Calculated properties

Q: What does PBE0 give for triclinic Ba₇GeO₁₆ (P1) (no spin)?
A: The calculated band gap is 4.97 eV.

Q: What does DD-RSH-CAM give for zircon-type O₄ScV?
A: The calculated band gap is 5.45 eV.
Measurements on O4ScV (I41/amd) find an optical gap of 3.49 eV (77 K, lowest band of the luminescence excitation spectrum).

Task: estimate the GW (G0W0 from PBE) result for Ga5AlP2As4 (Pmm2) (+5.4% shear strain between [010] and [001]).
Answer: calculated band gap 1.39 eV

Task: estimate the r2SCAN-L result for orthorhombic C₄Hf₃Nb (Pmmm).
Answer: calculated band gap 0.00 eV

Q: What does HSE06 give for monoclinic SSe₂ (C2)?
A: The calculated band gap is 2.05 eV.

Q: What does HSE06 give for Li2PbTe3 (Imm2)?
A: The calculated band gap is 0.59 eV.

Task: estimate the evGW0@PBEsol result for monoclinic O₃PdTe (P2₁/m) (+2% biaxial strain in the (001) plane, other dimensions held).
Answer: calculated band gap 1.88 eV

Q: What does HSE06 give for Ca2AgO3 (P-1)?
A: The calculated band gap is 1.84 eV.